DFT results

We ran rVV10 on BiCa2Li2Sb in P-6m2, #187 (remark: doubtful: the gap is so narrow that the bands may be inverted) and found that its mean electron mass is 0.40 electron masses.
We ran DFT-r2SCAN on Pt6UY in P4/mmm, #123 and found that its resistivity times mean free path along worst axis is 29.0 ×10⁻¹⁶ Ω m² and its spin polarisation of current is -14 %.
When γ2-CoZn13 is calculated with MACE-MPA-0 (machine-learned potential), the volume is 14 Å³ per atom. Experiment gives CoZn13 (C2/m) a volume of 14.32 Å³/atom (diffraction).
When GdKNaO5Ta in P4/nmm, #129 (at T = 300 K) is calculated with DFT-r2SCAN, the lattice thermal conductivity within one 100 nm grain (a) is 2.2 W/(m K), the lattice thermal conductivity within one 100 nm grain (b) is 2.2 W/(m K) and the lattice thermal conductivity within one 100 nm grain (c) is 1.3 W/(m K).
When CdMgS2Se2Zn2 in Cm, #8 is calculated with DFT-r2SCAN, the energy of formation is -1.0 eV per atom.
When RbAgPu2Br8 in P2/m is calculated with r²SCAN+rVV10 shifted to the HSE06 gap, the onset of direct absorption at 1 per μm is 3.38 eV, the calculated onset above band gap is 0.35 eV, the onset of direct absorption at 10 per μm is 5.38 eV, the direct absorption at 589 nm is 0.00 per μm and the efficiency of an ideal solar cell 0.5 μm thick by direct absorption is 1.6 %.
When ScNi2Sn in P63/mmc is calculated with DFT-r2SCAN, the mean interband ε2 from 800 to 2500 nm is 18.
When Pb2SnTe4Zn in P4/mmm, #123 (under 1.5 GPa) is calculated with DFT-r2SCAN, the lattice constant a is 4.453 Å, the lattice constant c is 12.42 Å, the density is 7.475 g/cm³, the mean distance to the nearest neighbour is 3.005 Å, the shortest distance from Pb to its first shell of neighbours is 3.038 Å and the longest distance from Pb to its first shell of neighbours is 3.173 Å.